The measured first ionization potential of U is 6.19 eV.

The first ionization potential of Np is 6.27 eV.